HSE06 hybrid DFT gives monoclinic BiCuO2 (space group P21/m) a calculated VBM–CBM gap of 1.89 eV.
r2SCAN meta-GGA predicts that tetragonal Rb3SbO4 (space group I-42m) has a density of 4.00 g/cm3 and an E_coh of 3.67 eV atom⁻¹.
r2SCAN+rVV10 predicts that monoclinic LuScW2N6 (space group Pc) (remark: without LO-TO splitting) has a highest Γ-point phonon frequency of 968 cm-1.
DFT (PBEsol) gives tetragonal TiHfCN (space group P4/mmm) an orientationally averaged ρλ figure of merit of 10.13 10⁻¹⁶ Ω m², a (ρλ)_ab of 10.46 10⁻¹⁶ Ω m², a ρλ figure of merit for c-axis transport of 9.531 10⁻¹⁶ Ω m², a polycrystalline Poisson's ratio ν (Hill average) of 0.205, a speed of sound (longitudinal, polycrystalline) of 7.439 km s⁻¹ and an aggregate shear-wave velocity V_S of 4.530 km s⁻¹. In experiments on TiHfCN (alloy, Fm-3m), the Poisson's ratio is 0.21 (sound velocity).
Boltzmann equation in PET-MAD, on a structure that the potential relaxed and DFT didn't predicts that trigonal Na3Bi5In4O18 (space group P3) (temperature: 300) has an average phonon thermal conductivity at 300 K from Boltzmann transport with an ML potential of 2.77 W m-1 K-1, an average isotopically pure lattice thermal conductivity at 300 K (BTE, machine-learning potential) of 2.77 W m-1 K-1, a MLIP-BTE average phonon linewidth normalized by frequency at 300 K of 3.1 %, an off-diagonal fraction κ_OD/κ_L at 300 K (phonon Boltzmann transport, MLFF) of 15 % and a thermal-conductivity-weighted median phonon mean free path at 300 K from the BTE with a machine-learning interatomic potential of 44.8 nm.
r2SCAN meta-GGA predicts that hexagonal WCoP (space group P-62m) has a rigidity modulus of 140 GPa and a Young's modulus of elasticity of 361 GPa.
r2SCAN meta-GGA gives monoclinic Mn3VPN5 (space group P21) a density of 4.68 g/cm3, a ΔE vs. competing phases of 49 meV per atom and an E_coh of 4.92 eV atom⁻¹.
MEAM (force field) predicts that alpha-Ti (space group P63/mmc) (at 10 GPa) has a lowest q = 0 optical phonon frequency ν_opt (minus sign if imaginary) of 180.1 cm-1.
r2SCAN meta-GGA predicts that hexagonal NbFeB (space group P-62m) has a V/N of 11.1 Å^3/atom. As measured, it has a volume of 11.22 Å³/atom (diffraction).
r2SCAN+rVV10 predicts that BaIBr (space group R3m) has a density of 4.27 g/cm3, a ΔE vs. competing phases of 270 meV per atom and an E_coh of 3.82 eV atom⁻¹. Experiment gives BaIBr (Pnma) a density of 5.2 g/cm³ (single crystal, Eu-doped).
PET-OMAD-S (machine-learned potential) predicts that cubic ordered Ba0.75Sr0.25S (space group Pm-3m) has an aggregate shear-wave velocity V_S of 2.463 km s⁻¹ and a Debye temperature from elastic constants of 260.2 K.
DFT (PBE) gives tetragonal BaGa2Ge2 (space group I4/mmm) a magnetic moment per atom of 0.00 μB/atom.
HSE06 hybrid DFT predicts that Pb2Sc2O5 (space group Pbam) has a calculated E_g^dir of 2.55 eV.
r2SCAN+rVV10 predicts that tetragonal Tl2Hg3Te4 (space group P42/nnm) has a density of 8.58 g/cm3, an E_coh of 2.01 eV atom⁻¹ and a density of states at the Fermi energy of 0.06 per eV per atom.
r2SCAN meta-GGA predicts that monoclinic Ti2O3(C2O4) (space group C2/m) has an optical permittivity ε_opt of 3.06.
rev-vdW-DF2 predicts that cubic YCd3 (space group Fm-3m) has a V/N of 22.9 Å^3/atom. In the lab, YCd3 (Fm-3m) shows a volume of 25.45 Å³/atom (diffraction).
r2SCAN meta-GGA gives cubic CdSe (space group Fm-3m) a calculated VBM–CBM gap of 0.00 eV. In experiments on CdSe (phase not stated), the band gap is 1.7 eV (n-type electrode).
DFT (PBEsol) gives orthorhombic Mo3Ag (space group Cmmm) a bulk modulus B of 223 GPa.
MACE-MPA-0 (machine-learned potential) predicts that cubic Ba2OsAlS6 (space group Fm-3m) (remark: without LO-TO splitting) has a highest Γ-point phonon frequency of 360 cm-1.
optB86b-vdW predicts that monoclinic Si2O3Cl2 (space group C2) has a layer exfoliation energy of 9.2 meV Å⁻².
r2SCAN+rVV10 predicts that rhombohedral Li7LaGe2 (space group R-3m) has a density of 2.82 g/cm3, a ΔE vs. competing phases of 35 meV per atom, an E_coh of 2.74 eV atom⁻¹ and a density of states at the Fermi energy of 0.30 per eV per atom.
HSE06 hybrid DFT gives monoclinic NaCaScO3 (space group C2/m) a calculated E_g^dir of 5.83 eV.
r2SCAN+U gives tetragonal CsFe2F5 (space group I4/mmm) a calculated VBM–CBM gap of 2.41 eV.
DFT-LDA predicts that rock-salt SrO (space group Fm-3m) (under 3 GPa pressure) has a calculated minimum vertical band gap of 3.120 eV. When SrO (NaCl type, Fm-3m) at ambient pressure is measured, the smallest direct gap is 5.79 eV (single crystal, 2 K, direct gap at X point).
SCAN gives CaLa2HfZn4 (space group R-3m) (+2% uniaxial strain along [0001], other dimensions held) a D(E) averaged from about 0.2 eV below to about 0.2 eV above E_F of 0.936 states/eV per atom.
r2SCAN meta-GGA gives Cu3MnO5 (space group P2/m) (remark: the magnetic order is undecided) a largest local moment of 2.50 Bohr magnetons, a J_s of 0.00 T, a magnitude of the spin polarisation of the Fermi-level density of states of 73 % and a FM stabilisation energy against the most favourable competing order of -38 meV per magnetic atom.
r2SCAN+rVV10 gives a freestanding sheet of rhombohedral CrBr3 (space group R-3) (1 monolayer) a calculated VBM–CBM gap of 2.17 eV. Experimentally, bulk CrBr3 (R-3) has an optical gap of 1.48 eV (1.6 K, photoluminescence).
VASP (PBEsol with hybrid band edges) gives GaSb doped to 10^19.88 cm⁻³ with silicon and grown at 700 °C with the anion chemical potential a fraction 0.9 of the way from the anion-poor to the anion-rich limit a log10 hole carrier concentration (cm-3) of 19.56, a log₁₀ of the charge carried by compensating defects in e per cm³ of 19.29 and a chemical potential excess over saturation of 0.0656 eV.
DFT (PBEsol) predicts that orthorhombic AgSeS (space group Pmn21) has a magnetic moment per atom of 0.00 μB/atom.
r2SCAN+rVV10 predicts that orthorhombic MnGeN2 has a calculated E_g^dir of 1.98 eV.
r2SCAN, for the best-conducting or the mean polarisation gives tetragonal ThSbN (space group I4/mmm) (wavelength: 1064, thickness: 10) an E_pl of the lowest plasmon mode (best-conducting or average polarization) of 10.91 eV.
r2SCAN meta-GGA predicts that triclinic CuIrF6 (space group P-1) has a V/N of 12.1 Å^3/atom.